DFT results

Task: estimate the r²SCAN result for MoS2: monolayer MoS2 with 2 O and 2 H added, and 2 S removed, structure 515a24.
Answer: net change in energy since the start -2.76 eV

Task: estimate the PBEsol result for Al3Pt2 (space group P-3m1) (-3% isotropic strain within the (0001) plane).
Answer: resistivity ρ at 300 K 6 μΩ cm

Task: estimate the r²SCAN result for NbW3 (space group Pm-3m) (remark: doubtful: the cell is unstable against strain in DFT).
Answer: C11 -122.0 GPa, C12 452.0 GPa and C44 -258.5 GPa

Q: What does r²SCAN give for GdCaB8 (space group Cmmm)?
A: The E_f is -0.6 eV/atom.

Task: estimate the r2SCAN+rVV10 result for Ti2MoCd (space group Cmmm).
Answer: calculated density 7.37 g/cm^3, energy relative to competing phases 77 meV per atom, cohesive energy (E_coh) 4.35 eV/atom and DOS at EF 1.10 per eV per atom

Q: What does r²SCAN give for a chlorine dopant on a tellurium site in CdPbSeTe (space group R3m) (doped with 25% chlorine)?
A: The a is 4.288 Å, the c-axis lattice parameter is 21.34 Å, the average distance from the impurity site to the 6 nearest atoms is 3.107 Å and the ΔV_atom/V_atom is -1.261 %.

Task: estimate the r2SCAN+rVV10 result for CdCaClF3 (space group P4/nmm).
Answer: volume 15 Å³/atom

Task: estimate the PET-OMAD-S (machine-learned potential) result for TaAs (space group I41md).
Answer: volume 17 Å³/atom

Task: estimate the r²SCAN result for MgAlSiN3 (space group Cc).
Answer: magnetic moment 0.0 μB/atom

Task: estimate the r²SCAN result for 3C-gallium phosphide (-0.5% isotropic strain within the (001) plane).
Answer: volume 20 Å³/atom
In experiments on unstrained GaP (F-43m), the volume is 20.24 Å³/atom (diffraction).

Q: What does r2SCAN+rVV10 give for Hf2N2Se (space group Immm)?
A: The volume is 17 Å³/atom.

Task: estimate the r²SCAN result for InAuPdGd (space group P4/nmm).
Answer: calculated density 11.63 g/cm^3, cohesive energy (E_coh) 4.25 eV/atom and DOS at EF 0.52 per eV per atom